First-principles data

Q: What does r²SCAN give for trigonal Cs3Bi2Cl9 (P-3m1, No. 164)?
A: The r²SCAN bandgap excluding SOC is 3.41 eV.
When Cs3Bi2Cl9 (Pnma) is measured, the optical gap is 3.02 eV (UV-vis absorption).